r2SCAN+rVV10 run on C₁₃H₁₈O₂S₅ in C2/c, no. 15 finished: formation energy from the elements = -0.15 eV/atom
r2SCAN run on AgPuP₂O₈ in P1̄, no. 2 finished: effective hole mass 19° away from the [111] direction = 6.5 m_e, hole effective mass at 18° from the normal to the ac plane = 7.8 m_e, effective hole mass 13° away from the [101̄] direction = 43 m_e
HSE06 run on MgHg2CdS4 in I-42m, (110) surface, ending in MgCdS2 over Hg2S2, from the bulk band edges finished: surface electron affinity = 4.62 eV
r2SCAN run on PdSc₃ in Pnma, no. 62 finished: ε″ (interband, 0.5 eV) = 42, ε″ (interband, 0.75 eV) = 30, ε″ (interband, 1 eV) = 29, ε″ (interband, 1.25 eV) = 27, ε″ (interband, 1.5 eV) = 25, ε″ (interband, 2 eV) = 19
r2SCAN run on Zn₅AgY₆ in Cmmm, no. 65 finished: Y 4d contribution to N(E_F) in states per eV per Y atom = 1.19, Ag 4d contribution to N(E_F) in states per eV per Ag atom = 0.074, Zn 3d contribution to N(E_F) in states per eV per Zn atom = 0.018
r2SCAN run on Pd₂Y₂La in P4/mbm, no. 127 finished: ⟨q_Bader⟩(La) = 0.65 e, ⟨q_Bader⟩(Y) = 1.52 e, ⟨q_Bader⟩(Pd) = -1.84 e
r2SCAN+rVV10 run on ordered BaTe₀.₂₅Se₀.₅S₀.₂₅ in Imma, no. 74, (1 1 0)-oriented surface, outermost layer Ba₄TeSe₂S, subsurface Ba₄TeSe₂S finished: occupied surface-state energy referenced to the valence band top = 0.11 eV, average surface stress (f_xx + f_yy)/2 (positive in tension) = 0.6 N/m
r2SCAN run on SmIr2B2 in Fddd finished: B_0 = 208 GPa
r2SCAN run on MgRhF6 in R-3 finished: average electron effective mass = 7.80 m_e
G0W0 with spin-orbit coupling run on K3BiSe3 in P213 finished: computed E_g = 3.21 eV
PBEsol run on HgPbS in P3m1 finished: V/N = 26.7 Å³/atom
r2SCAN run on Zr₆CO in P3̄1c, no. 163 finished: real part of the relative permittivity at 633 nm = 3.8, imaginary permittivity ε″ at 633 nm = 23
DD-RSH-CAM run on zinc-blende GaP in F-43m, P vacancy (remark: further charges may be stable) finished: spectral width of the emission at T = 300 K (h⁺ capture, initial q = 0) = 0.33 eV
HSE06 run on TaCrSrBaO₆ in F4̄3m, no. 216, under 8 GPa pressure (remark: not the ground state) finished: lowest optical phonon frequency at Γ (imaginary shown as negative) = 78.39 cm⁻¹
LAK run on Mo3Al2 in P4/mbm finished: density of electronic states g(E) within roughly 0.2 eV on either side of the Fermi level = 0.725 states/eV per atom
revTPSS run on CsCl-type CuPd finished: V/N = 13.0 Å³/atom [measured: volume 13.34 Å³/atom (diffraction)]
HSE06 run on Hf₂BaAs₂ in I4/mmm, no. 139 finished: density of electronic states g(E) within roughly 0.2 eV on either side of the Fermi level = 0.579 states/eV per atom
r2SCAN+rVV10 run on Sb₂Te₃ (antimony(III) telluride) in P3̄m1, no. 164, absolute temperature 300 K finished: cubic anharmonicity of the forces at classical thermal amplitudes as a percentage of the harmonic term = 21, percentage contribution of four-phonon processes to the scattering of heat-carrying phonons = 8, off-diagonal contribution to lattice thermal conductivity in percent = 9
r2SCAN run on AlFe₃Ti₂ in P6₃/mmc, no. 194, (101̄0)-oriented surface finished: γ_surf = 2.51 J/m2
r2SCAN+rVV10 run on bilayer with arsenene on top of SnS₂ finished: E_bind = 11.78 meV/Å², d_int = 3.556 Å, interfacial dipole shift = 0.029 eV
r2SCAN+rVV10 run on La₂Zr₂O₇ (110) (Fd3̄m) on Ca₂AsI (0001) (R3̄m) finished: work of separation (WoS) = 0.15 J/m2, minimum interfacial distance = 3.34 Å, interface dipole (ID) = 0.15 eV
HSE06 run on MoLi₃Br₈ in P2, no. 3 finished: magnitude of the largest Mo magnetic moment within atomic spheres = 1.30 μ_B, magnitude of the largest Br magnetic moment within atomic spheres = 0.33 μ_B
LDA run on LiZnP (lithium zinc phosphide) in F4̄3m, no. 216 finished: V/N = 14.7 Å³/atom [measured: volume 16.08 Å³/atom (diffraction)]
r2SCAN + SOC run on Bi₂Ir in P2₁/c, no. 14, free holes (remark: The undoped crystal's own electrons and holes change the coefficient by 10 μV/K or more up to 10²⁰ per cm³ at 300 K, up to 10²⁰ at 600 K and up to 10²¹ at 900 K, and the second set's often at heavier doping and lower temperature too. Those values, of which some even have their sign reversed, hang on the overlap, and on giving electrons and holes the same relaxation time. HSE06 gives these bands a gap of 0.07 eV) finished: 900 K Seebeck coefficient when doped to 1e+18 carriers per cubic centimeter = -8 μV/K, 900 K Seebeck coefficient when doped to 1e+19 carriers per cubic centimeter = -1 μV/K, 900 K Seebeck coefficient when doped to 1e+20 carriers per cubic centimeter = 62 μV/K, 900 K Seebeck coefficient when doped to 1e+21 carriers per cubic centimeter = 124 μV/K